Simulation summary

- Sc2Pt3Zn2 [C2/m]: r2SCAN mean Sc Bader volume 10.1 Å³, mean Pt Bader volume 23.2 Å³, mean Zn Bader volume 14.0 Å³
- Rb2PbCl6(110) [Fm-3m]/BN(110) [F-43m] interface: r2SCAN+rVV10 work of separation (WoS) 0.23 J/m², closest atomic contact across the interface 2.27 Å, interface dipole potential -0.43 eV
- monoclinic AlRbP [C2/m], uniaxial [010] strain of -1.6%: optB88-vdW computed min. direct gap 1.351 eV
- scheelite scandium vanadate, -0.75% (001) biaxial strain: r2SCAN+D3(BJ) (remark: without LO-TO splitting) ω_max(Γ) 853 cm⁻¹; vs observed: unstrained ScVO4 (I41/a): highest zone-centre phonon = 826.1 cm⁻¹ (powder, Raman)
- monoclinic Bi5SnLa6 [C2/m]: r2SCAN+rVV10 density of states at the Fermi energy 0.49 per eV per atom
- orthorhombic Al2AuSr [Cmcm]: r2SCAN absorptive part of the interband relative permittivity at 0.5 eV 54, absorptive part of the interband relative permittivity at 0.75 eV 29, absorptive part of the interband relative permittivity at 1 eV 22, absorptive part of the interband relative permittivity at 1.25 eV 21, absorptive part of the interband relative permittivity at 1.5 eV 18, absorptive part of the interband relative permittivity at 2 eV 13
- cubic CoMoVTi [F-43m]: r2SCAN net spin moment 0.00 Bohr magnetons per atom
- Mo0.233Mn0.767B [Cmcm], random alloy: r2SCAN average magnitude of the local Mn spin moment (atomic spheres) 2.46 Bohr magnetons, average magnitude of the local Mo spin moment (atomic spheres) 0.05 Bohr magnetons, average magnitude of the local B spin moment (atomic spheres) 0.08 Bohr magnetons